Simulation summary

BiGa$_{2}$S$_{4}$ in P4/nnc, (100) surface, terminated by 2 S over BiGa$_{2}$, from the bulk band edges / HSE06 / surface ionization potential 7.04 eV
F-43m GaP(110) on F-43m AlAs(110) / r2SCAN+rVV10 with dielectric-dependent hybrid r2SCAN band edges / valence band offset ΔE$_{v}$ (positive if lower in AlAs) 0.08 eV
bixbyite Dy$_{2}$O$_{3}$, hole self-trapping / r²SCAN / self-trapping energy E$_{ST}$ 0.48 eV / energy level above the valence band maximum 1.45 eV / distortion energy E$_{dist}$ 0.97 eV / migration barrier 0.04 eV
Mg$_{3}$HgS$_{4}$ in Pmn2$_{1}$ / HSE06 / calculated largest gap near E$_{F}$ 3.241 eV / calculated energy of the lowest unoccupied state relative to the highest occupied state 3.241 eV
B3 ZnO / PET-MAD-S 1.6 (machine-learned potential) / V/N 11.8 Å^3/atom [measured: ZnO (P63mc): volume = 11.80 Å³/atom (diffraction)]
Nb$_{5}$V$_{2}$N$_{8}$ in Cmcm / r²SCAN (remark: the magnetic order is undecided) / max. atomic moment 1.27 Bohr magnetons / spontaneous magnetization 0.23 T / magnitude of the spin polarisation of the Fermi-level density of states 89 % / energy gain of the FM state over the most stable alternative spin configuration 2.3 meV per magnetic atom
La$_{2}$Rh$_{3}$Sb$_{2}$ in I2$_{1}$3 / r²SCAN (remark: metallic, and in good metals electrons carry most of the heat) / bulk modulus divided by modulus of rigidity 2.47 / longitudinal sound velocity 3.74 km s⁻¹ / transverse elastic wave velocity v$_{t}$ 1.92 km s⁻¹ / average sound velocity 2.15 km s⁻¹ / characteristic Debye temperature Θ 223 K / lower limit of lattice thermal conductivity 0.51 W/(m·K)
Ba$_{6}$Pt$_{2}$Br$_{3}$Cl in C2/m / r2SCAN+rVV10 / mean Bader atomic volume of barium 30.4 Å³ / mean Bader atomic volume of platinum 42.5 Å³ / mean Bader atomic volume of bromine 42.0 Å³ / mean Bader atomic volume of chlorine 34.1 Å³
Zr3Ni2IrAl3 in P-62m / r²SCAN / reflectivity for light of wavelength 450 nm 53 % / reflectivity for light of wavelength 550 nm 58 % / reflectivity for light of wavelength 633 nm 59 % / reflectivity for light of wavelength 650 nm 59 %
σ-Ni2P2O7 in P21/c, (010) surface, 4.9 Å film / PBEsol (remark: not the ground state) / E$_{surf}$ 0.64 J m-2
Zr$_{6}$AlN in R-3, (0001) surface / r²SCAN / E$_{surf}$ 1.71 J m-2
ZrOsBe$_{4}$ in F-43m / r²SCAN / theoretical density 7.93 g/cm³ / energy above the convex hull of competing phases -116 meV atom⁻¹ / cohesion energy 5.30 eV/atom
cuprite (Cu$_{2}$O), nonmagnetic calculation / r2SCAN+U / ΔH$_{f}$ -0.54 eV/atom [measured: Cu2O (cuprite, Pn-3m): formation enthalpy = -170 kJ/mol]
BaMgBiF in P4/nmm, Bi-on-F antisite defect / r2SCAN+rVV10 with HSE06 band edges / unpaired electron count at charge +2 0.00 / unpaired electron count at charge +1 1 / unpaired electron count at charge 0 0.00 / unpaired electron count at charge -1 1
a-Hf$_{2}$Si$_{2}$N$_{2}$O$_{5}$, substitutional Zr impurity at the Hf site / HSE06 (remark: this method missed its lab check in oxides; a learned potential made the glass; only 2 of 6 sites gave a value) / standard deviation over sites of the vertical charge transition level above the VBM, charge +1 to 0 0.12 eV
BiSn5Te4 in I4/mmm / r2SCAN+rVV10 / minimum bismuth–tin bond distance d$_{min}$ 3.14 Å / minimum tin–tellurium bond distance d$_{min}$ 3.14 Å